Task: estimate the rVV10 result for L12 Pd3Fe [Pm-3m, cubic].
Answer: spin moment of Fe 3.30 μB and spin moment of Pd 0.36 μB
As measured, it has an ordered moment of 2.86 μB (Cu3Au type, for Fe) and an ordered moment of 0.47 μB (for Pd, neutron diffraction).